Simulation summary

DFT (r2SCAN) predicts that Ti5VC3 (C2/m) has a stiffness coefficient c46 of 10.3 GPa.

DFT (r2SCAN) predicts that VCo4Ni2 (P1) has a net spin moment of 0.84 μ_B/atom.

hybrid DFT (HSE06) predicts that SrZrSb₂ (R-3m) has a calculated band gap with SOC of 0.00 eV.

DFT (PBEsol) predicts that Ti₄O₅ (I4/m) (uniaxial strain ∥ [001]: +3%, transverse dimensions constant) has a mean density of states in a window of roughly ±0.2 eV centred on EF of 0.406 states/eV per atom, an E(ε) − E(0) of 12.82 meV atom⁻¹ and a uniaxial stress (tension positive) of 13.22 GPa.

SevenNet-l3i5 (machine-learned potential) predicts that Ti2CuAg3 (P-6m2) (-0.75% biaxial strain in the (11-20) plane) has a V/N of 16.2 Å³ per atom.

DFT (PBEsol) gives La₄Li₄SiGe₃ (C2) an average of the 3 shortest interatomic distances from the Li site of 2.455 angstrom.

r2SCAN+rVV10 predicts that amorphous Ta43Zr38Ti19 oxide (remark: a learned potential made the glass) has a Cahill-Pohl lower limit to the thermal conductivity at 300 K of 0.91 W/(m·K), a Cahill minimum lattice thermal conductivity κ_min at high temperature of 1.0 W/(m·K), a longitudinal speed of sound of 4.76 km s⁻¹ and a shear-wave velocity VS of 2.50 km s⁻¹.

DFT (r2SCAN) predicts that CoNi₆Sb (P4/mmm) has a K0 of 196 GPa.

DFT (r2SCAN) gives Ca₂Al₂O₅ (Ima2) (remark: signs depend on the cell's orientation) an electronic contribution to the Pockels coefficient r33 of -0.16 pm/V, an electronic contribution to the Pockels coefficient r13 of 0.06 pm/V, an electronic contribution to the Pockels coefficient r51 of 0.06 pm/V, an electronic contribution to the Pockels coefficient r23 of 0.08 pm/V and an electronic contribution to the Pockels coefficient r42 of 0.08 pm/V.

DFT (r2SCAN) gives the (10-12) surface of ZnPtAsO6 (P-31c) (ending in 2 O over O) an outward shift δz of outer O atoms with respect to mid-slab of 0.04 angstrom.

HSE12s predicts that MgSc₂In (Pmmm) has a mean density of states in a window of roughly ±0.2 eV centred on EF of 0.540 states/eV per atom, a VRH shear modulus G of 44.93 GPa, a Hill Young's modulus EH of 108.4 GPa, a ν_VRH of 0.206, a longitudinal acoustic velocity (polycrystalline average) of 5.400 km s⁻¹ and a S-wave velocity of the polycrystalline material of 3.285 km s⁻¹.

In the lab, TaB (Cmcm) shows a density of 14 g/cm³ (ceramic, listed as bulk density). DFT (r2SCAN) predicts that CrB-type TaB has a ρ of 14.18 g cm⁻³, an energy above the lowest-energy combination of other phases of -69 meV atom⁻¹, a crystal binding energy relative to isolated atoms of 7.96 eV/atom and an electronic DOS g(EF) of 0.20 per eV per atom.

When SiP (Cmc21) is measured, the volume is 20.64 Å³/atom (293 K, diffraction). r2SCAN+D3(BJ) gives SiP (R3m) a V/N of 20.3 Å³ per atom.

r2SCAN+SOC predicts that holes in KCd(CO3)F (P-6c2) (remark: The holes are so heavy that they may hop rather than move in bands, which the calculation assumes) has a (PF/τ)_max (300 K) of 23 ×10¹⁰ W/(m K² s), a (PF/τ)_max (600 K) of 21 ×10¹⁰ W/(m K² s) and a (PF/τ)_max (900 K) of 18 ×10¹⁰ W/(m K² s).

DFT (PBEsol) predicts that IrNi₅ (P-62m) (+1.5% biaxial (0001) strain at constant perpendicular cell length) has a mean density of states in a window of roughly ±0.2 eV centred on EF of 1.605 states/eV per atom, a spin polarization ratio near the Fermi energy of -59.00 %, a largest single-site spin moment (m_max) of 0.725 μ_B, an E(ε) − E(0) of 8.097 meV atom⁻¹ and a mean biaxial stress (tension positive) of 7.753 GPa.

PBEsol+D3 gives ZnMg₅Se₄Te₂ (P3m1) (remark: doubtful: it includes the strain energy of another functional's geometry) a formation enthalpy of -0.95 eV/atom.

DFT (r2SCAN) predicts that AuGe (P6₃/mmc) (remark: metallic, and in good metals electrons carry most of the heat) has a PBEsol Wiedemann-Franz electronic thermal conductivity κel at 300 K of 33 W/(m·K), a ratio of bulk modulus to shear modulus of 5.07, a longitudinal sound velocity of 3.32 km s⁻¹, a transverse sound velocity of 1.31 km s⁻¹, an average sound velocity of 1.49 km s⁻¹, a Debye temperature of 164 K and a κph,min of 0.45 W/(m·K).

hybrid DFT (HSE06) predicts that BaBi₂F₁₂ (P-1) has a calculated Eg (direct) of 4.84 eV, a calculated band gap with SOC of 4.88 eV and a calculated minimum direct band gap with spin-orbit coupling of 4.88 eV.

r2SCAN+rVV10 predicts that Sc₃TeCl₇ (P3m1) has an energy above hull (E_hull) of 39 meV atom⁻¹, a crystal binding energy relative to isolated atoms of 4.52 eV/atom, a ρ of 2.79 g cm⁻³ and a formation energy with SOC of -2.308 eV/atom.

DFT (r2SCAN) gives Pd₃Sn (Pmmn) a frequency of the lowest Γ-point optical mode (negative values denote imaginary frequencies) of 64.29 cm-1.

DFT (r2SCAN) gives PuIr₃B₂ (P6/mmm) an ε″ (interband, 0.5 eV) of 29, an ε″ (interband, 0.75 eV) of 18, an ε″ (interband, 1 eV) of 18, an ε″ (interband, 1.25 eV) of 22, an ε″ (interband, 1.5 eV) of 27 and an ε″ (interband, 2 eV) of 18.

DFT (r2SCAN) gives RuIr (Pmmn) a V/N of 13.8 Å³ per atom.

DFT (r2SCAN) predicts that EuPd₃Al₂ (P6/mmm) has a principal component of the electric field gradient at the europium site of 4.88 ×10²¹ V/m², an asymmetry parameter of the electric field gradient at Eu of 0.00, a size of the Eu NMR quadrupolar coupling CQ of 107 MHz, a highest NQR transition frequency for Eu of 32.0 MHz, a principal component of the electric field gradient at the palladium site of -6.15 ×10²¹ V/m² and an asymmetry parameter of the electric field gradient at Pd of 0.03.

DFT (r2SCAN) predicts that CaAu₃Ge (P4/nmm) has a R at λ = 450 nm of 53 %, a R at λ = 550 nm of 62 %, a R at λ = 633 nm of 68 % and a R at λ = 650 nm of 68 %.

DFT (r2SCAN) gives La₂TiPt₄Ga₃ (P-4m2) a maximum spin moment within an atomic sphere of 0.65 μ_B.

r2SCAN+rVV10 predicts that Ru(0001) (P6₃/mmc)/CoGa(111) (Pm-3m), fit 2 has an interfacial work of separation of 4.41 J/m2, a shortest nearest-neighbor distance across the interface of 2.26 angstrom and a junction contact potential of 0.651 eV.

PBEsol+DMFT predicts that LaMnTiSi₂ (I-4m2) has a maximum long-time d-shell magnetic moment in the paramagnetic phase of 1.909 μ_B, a maximum instantaneous local moment of a d shell of 2.662 μ_B and a quasiparticle mass renormalisation of 3.262.

r2SCAN+rVV10 gives C₈H₁₄INO₂Si (P2₁) a stiffness coefficient c44 of 4.7 GPa, a stiffness coefficient c55 of 5.8 GPa, a stiffness coefficient c66 of 3.9 GPa, a stiffness coefficient c15 of 3.5 GPa, a stiffness coefficient c25 of 1.1 GPa and a stiffness coefficient c35 of 1.2 GPa.

rVV10 gives Ga₂AlB₂N₅ (Imm2) (at 6 GPa) a frequency of the lowest Γ-point optical mode (negative values denote imaginary frequencies) of 152.4 cm-1.

r2SCAN+rVV10 predicts that C₂H₈Co₃O₁₀S₂ (P2₁/c) has an energy above hull (E_hull) of 152 meV atom⁻¹, a crystal binding energy relative to isolated atoms of 4.34 eV/atom and a ρ of 3.14 g cm⁻³.

DFT (r2SCAN) gives Y₆AlGaSe₄ (C2/m) (+1% biaxial strain parallel to (001)) (remark: without LO-TO splitting) a maximum zone-center phonon frequency (no LO-TO splitting) of 303 cm-1.

DFT (r2SCAN) predicts that LiRhAl₂ (Fm-3m) has a formation enthalpy of -0.74 eV/atom.